cubic Fe3 Ge1 [Pm-3m], (221)-oriented surface | r²SCAN | work function 4.30 eV
tetragonal Ag3 Al1 Ga2 Se6 [I-4] | r²SCAN | mean phonon frequency (Ag) 72 cm-1 | mean phonon frequency (Ga) 173 cm-1 | mean phonon frequency (Al) 307 cm-1 | mean phonon frequency (Se) 152 cm-1
triclinic K2 Na1 O8 Tl1 Zn6 [P1] | r²SCAN | formation energy -1.47 eV per atom
monoclinic Fe4 O9 P2 [P21/c] | HSE06 | calculated band gap 3.18 eV
cubic Fe1 Hf1 [Pm-3m], double counting: fixed, bands: r2scan, kelvin: 600 | r2SCAN+DMFT at 600 K with a fixed double counting | magnetic ions' share of the states at the poorer edge of the gap by DMFT, taken as 0 if there is no gap or a wide band sets it 0.00 %
hexagonal Au3 Cr1 [P63/mmc] | r²SCAN | nearest neighbours (Au–Au) 2.85 Å | nearest neighbours (Cr–Au) 2.88 Å
trigonal Ba3 Nb4 O15 Pb2 [P3m1] | MS2 (remark: doubtful: it includes the strain energy of another functional's geometry) | formation energy -2.63 eV per atom
orthorhombic Co1 Fe1 O4 [Imm2] | r²SCAN | calculated band gap 0.00 eV
tetragonal Ce2 In8 Pd1 [P4/mmm], +3% uniaxial strain parallel to [100] | PET-OMat-S (machine-learned potential) | energy relative to the unstrained cell 5.658 meV/atom | uniaxial stress, positive in tension 2.354 GPa
monoclinic Mo1 O4 Zn1 [P21/c], niobium-for-molybdenum substitution, 1 in every 4 substituted | MGGAC | calculated widest gap near the Fermi level 4.427 eV | calculated gap between filled and empty levels 0.038 eV; vs measured: Mo1 O4 Zn1 (P2/c): optical gap 3.17 eV (at an unstated temperature, by optical absorption, on a powder of microcrystals)
rhombohedral Mo3 Se4 [R-3] | r²SCAN | states at the Fermi level 0.50 per eV per atom
monoclinic Ca2 Pt1 Sn2 [C2/m] | r²SCAN | formation energy -0.89 eV per atom